Computed values

With DFT (r2SCAN), we obtain for tetragonal TaVC2 (space group I41/amd) a cell volume per atom of 10 Å³/atom.
Calculations on tetragonal Mn2Rh9Ir (space group P4/mmm) with DFT (r2SCAN) yield a cell volume per atom of 14 Å³/atom.
With r2SCAN+rVV10, we obtain for cubic Sr3SbCl3 (space group Pm-3m) a cell volume per atom of 35 Å³/atom.
Calculations on tetragonal V3NbRu2 (space group P4/mmm) with DFT (PBEsol) yield a cell volume per atom of 14 Å³/atom.
Calculations on trigonal GaAl3N3As (space group P3m1) with DFT (PBEsol) yield a cell volume per atom of 13 Å³/atom.
With DFT (PBEsol), we obtain for Na2SrS2 (space group P-3m1) a cell volume per atom of 24 Å³/atom.
Calculations on orthorhombic Rh5RuAl6 (space group Cmmm) with vdW-DF-C09 yield a cell volume per atom of 13 Å³/atom.
With DFT (r2SCAN), we obtain for tetragonal SrMoO4 a cell volume per atom of 15 Å³/atom. As measured, it has a volume of 14.59 Å³/atom (diffraction).
Calculations on cubic RhPt (space group Pm-3m) with DFT (r2SCAN) yield a cell volume per atom of 15 Å³/atom.
Calculations on rhombohedral Sn4S2SeTe (space group R3m) with DFT (PBEsol) yield a cell volume per atom of 26 Å³/atom.
With r2SCAN+D4, we obtain for rhombohedral Li4F3 (space group R-3m) a cell volume per atom of 10 Å³/atom.
Calculations on ScTiRuRh (space group F-43m) with DFT (r2SCAN) yield a cell volume per atom of 15 Å³/atom.